Computed values

crystal  space group  system  measured  theory  remark  result
hexagonal V<sub>4</sub>GeC<sub>2</sub>As(10-10) slab  P-6m2, No. 187  terminated by Ge (out of V<sub>2</sub>Ge), with 2 V (out of V<sub>2</sub>As) and 2 C beneath and, on the other side, terminated by As (out of V<sub>2</sub>As), with 2 V (out of V<sub>2</sub>Ge) and 2 C beneath  -  r2SCAN  -  average surface formation energy 1.79 J/m²; half the trace of the mean surface stress tensor (tensile positive) 3.0 N/m
monoclinic Hf<sub>3</sub>S<sub>4</sub>SeTe  Cm, No. 8  2D form, thickness of 2 layers  -  r2SCAN+D3(BJ)-ATM  -  cleavage energy E<sub>cl</sub> 0.25 J/m²
rhombohedral Ag<sub>7</sub>InF<sub>12</sub>  R-3, No. 148  -  -  r2SCAN  -  F 2p electron count per atom (filled states) 5.6; band center ε_2p − E<sub>F</sub> of occupied F states -3.88 eV
orthorhombic YHf<sub>44</sub>B<sub>90</sub>  Cmmm, No. 65  -  -  r2SCAN  -  ρ<sub>calc</sub> 11.05 g cm⁻³; ΔE vs. competing phases 0 meV per atom; crystal binding energy relative to isolated atoms 7.29 eV/atom; total DOS at the Fermi energy 0.08 per eV per atom
rhombohedral MgCdTe<sub>2</sub>  R3m, No. 160  antisite Te on the Cd sublattice  -  r2SCAN+rVV10 with HSE06 band edges  further charges may be stable  zero-phonon transition energy for hole capture by the q = -2 defect 1.49 eV; structural relaxation energy after a defect of charge -2 captures a hole 0.34 eV; avg. phonon energy (h⁺ capture at q = -2) 20 meV; lower-bound Huang-Rhys factor for capture of a hole by the defect with charge -2 16.6; classical nonradiative hole-trapping barrier (defect charge -2 before capture) 0.99 eV; peak photon energy emitted if hole capture by the -2 charge state is radiative 1.16 eV
hexagonal Cs<sub>6</sub>ZnS<sub>4</sub>  P6<sub>3</sub>mc, No. 186  -  -  r2SCAN+rVV10  -  enthalpy of formation -1.28 eV/atom
trigonal ErCrTeO<sub>6</sub>  P-31c, No. 163  -  -  r2SCAN+U  -  average chromium spin moment with its induced spin polarisation included 3 μB
film of trigonal MgCl<sub>2</sub>(0001) on rhombohedral Ca<sub>2</sub>Pt<sub>3</sub>O<sub>8</sub>(0001)  -  -  -  r2SCAN+rVV10  -  work of separation per unit area 0.289 J/m²; shortest nearest-neighbour distance across the interface 3.17 angstrom; interface dipole potential step ΔV 0.0288 eV
tetragonal MoAl<sub>4</sub>  I4/m, No. 87  -  -  WC  -  mean density of states in a window of roughly ±0.2 eV centred on E<sub>F</sub> 0.512 states/eV per atom
cubic Sr<sub>6</sub>SnO<sub>8</sub>  Fm-3m, No. 225  -  -  r2SCANh  -  average volume per atom 17.2 Å^3/atom
Ti₂Ni₂AlBi  #122  O-on-Bi substitution, growth conditions giving the lowest defect formation energy  -  r2SCAN with HSE06 band edges  -  ΔE<sub>f</sub>(q = +1) with the Fermi energy at the VBM 4.98 eV; ΔE<sub>f</sub>(q = 0) with the Fermi energy at the VBM 5.41 eV; ΔE<sub>f</sub>(q = -1) with the Fermi energy at the VBM 5.98 eV; ΔE<sub>f</sub>(q = -2) with the Fermi energy at the VBM 6.61 eV; ΔE<sub>f</sub>(q = -3) with the Fermi energy at the VBM 7.31 eV
orthorhombic CoTaTe<sub>5</sub>  Cmcm, No. 63  -  -  HSE06  -  calculated band gap 0.00 eV
monoclinic KTlSiS<sub>3</sub>  C2/m, No. 12  -  -  r2SCAN+rVV10  -  electric field gradient V<sub>zz</sub> at K 1.26 ×10²¹ V/m²; asymmetry parameter of the electric field gradient at K 0.27; modulus of the potassium nuclear quadrupole coupling e²Qq/h 1.84 MHz; highest-frequency K NQR line 0.929 MHz; electric field gradient V<sub>zz</sub> at Tl -10.2 ×10²¹ V/m²; asymmetry parameter of the electric field gradient at Tl 0.21
TiSi2-type RuAl<sub>2</sub>  -  +0.5% (100) biaxial strain  unstrained RuAl2 (Fddd): band gap 0.3 eV (polycrystal, 95% dense, Arrhenius fit of resistivity above 500 K)  HSEsol  -  calculated band gap 0.55 eV
orthorhombic Ca<sub>5</sub>Si<sub>2</sub>As<sub>6</sub>  Pbam, No. 55  -  -  r2SCAN  -  hole effective mass along c 0.17 m_e; m<sub>h</sub>* (∥ b) 2.5 m_e; a-axis hole effective mass 4.2 m_e
interface of GaSb with In<sub>0.8125</sub>Ga<sub>0.1875</sub>P<sub>0.3125</sub>Sb<sub>0.6875</sub> (substrate: GaSb(001))  -  -  -  HSE06 with spin–orbit coupling  -  valence band step from In<sub>0.8125</sub>Ga<sub>0.1875</sub>P<sub>0.3125</sub>Sb<sub>0.6875</sub> to GaSb 0.046 eV; calculated band gap of GaSb 0.589 eV
film of tetragonal GeO<sub>2</sub>(110) on tetragonal HfO<sub>2</sub>(100)  -  -  -  r2SCAN+rVV10  -  work of separation per unit area 1.23 J/m²; shortest nearest-neighbour distance across the interface 1.75 angstrom; interface dipole potential step ΔV 1.88 eV
orthorhombic calcium tetraborate  Pmn2<sub>1</sub>, No. 31  n-type carriers  -  HSE06 with spin–orbit coupling  -  Seebeck coefficient (1e+18 cm⁻³ doping, 300 K) -568 μV K⁻¹; Seebeck coefficient (1e+19 cm⁻³ doping, 300 K) -371 μV K⁻¹; Seebeck coefficient (1e+20 cm⁻³ doping, 300 K) -187 μV K⁻¹; Seebeck coefficient (1e+21 cm⁻³ doping, 300 K) -56 μV K⁻¹
Sr4RhO6  R-3c  neutral O vacancy, O-rich  -  r2SCAN  -  ΔE<sub>f</sub> 3.47 eV
K3CmF8  I4/mmm  -  -  r2SCAN  -  E<sub>hull</sub> 8 meV per atom; crystal binding energy relative to isolated atoms 4.15 eV/atom; ρ<sub>calc</sub> 4.21 g cm⁻³; M<sub>tot</sub> 5 μB per formula unit; SOC-corrected formation energy -3.073 eV/atom
orthorhombic Ba<sub>2</sub>In<sub>2</sub>Se<sub>5</sub>  Pbca, No. 61  -  -  r2SCAN+rVV10  -  electron effective mass m<sub>e</sub>* along the a direction 0.27 m_e; electron effective mass along [010] 0.29 m_e; m<sub>e</sub>* along c 0.34 m_e
orthorhombic RbAuSe  Cmcm, No. 63  -  volume 31.76 Å³/atom (diffraction)  HSE06  -  average volume per atom 34.6 Å^3/atom
orthorhombic Ga<sub>3</sub>AlP<sub>2</sub>As<sub>2</sub>  Cmm2, No. 35  O at the P position, on 1 of 8 sublattice sites  -  r2SCAN  -  total spin magnetic moment of the cell 1 μB; largest on-site spin moment 0.186 μB
ScHfFe2  P4/mmm  -  -  r2SCAN  -  magnitude of m<sub>s</sub>(Fe) with SOC 2.13 μB
monoclinic RbTbMo<sub>2</sub>O<sub>8</sub>  C2/c, No. 15  -  -  HSE06  4f moments left out  magnetic moment per atom 0.00 μB per atom
AlIn3AsSb3  Pmm2  -  -  PET-OMAD-S (machine-learned potential)  without LO-TO splitting  top zone-centre optical mode 310 cm^-1
tetragonal Co<sub>2</sub>FePd  P4/nmm, No. 129  -  -  PBEsol  -  magnetic moment per atom 1.61 μB per atom
orthorhombic MgAgO<sub>2</sub>  Cmmm, No. 65  -  -  PBEsol  -  mean density of states in a window of roughly ±0.2 eV centred on E<sub>F</sub> 0.249 states/eV per atom
orthorhombic Ta<sub>4</sub>Au  Fmmm, No. 69  -  -  r2SCAN  -  elastic constant C<sub>44</sub> 21.2 GPa; elastic constant C<sub>55</sub> 105 GPa; elastic constant C<sub>66</sub> 61.3 GPa
orthorhombic Ti<sub>3</sub>Pd<sub>4</sub>Zn<sub>4</sub>  Immm, No. 71  -  -  r2SCAN  -  magnetic moment per atom 0.00 μB per atom
trigonal Gd<sub>2</sub>SnI<sub>2</sub>  P-3m1, No. 164  -  -  r2SCAN+rVV10  -  mean Gd on-site force constant 93 N/m; mean Sn on-site force constant 111 N/m; mean I on-site force constant 48 N/m
Li3VSe2S2  Cmm2  -  -  r2SCAN+rVV10 shifted to the HSE06 gap  -  static refractive index n(0) 2.09; electronic dielectric constant 4.35; n at 589 nm 2.26; optical birefringence (λ → ∞) 0.092; birefringence (λ = 589 nm) 0.152; V-number 6.9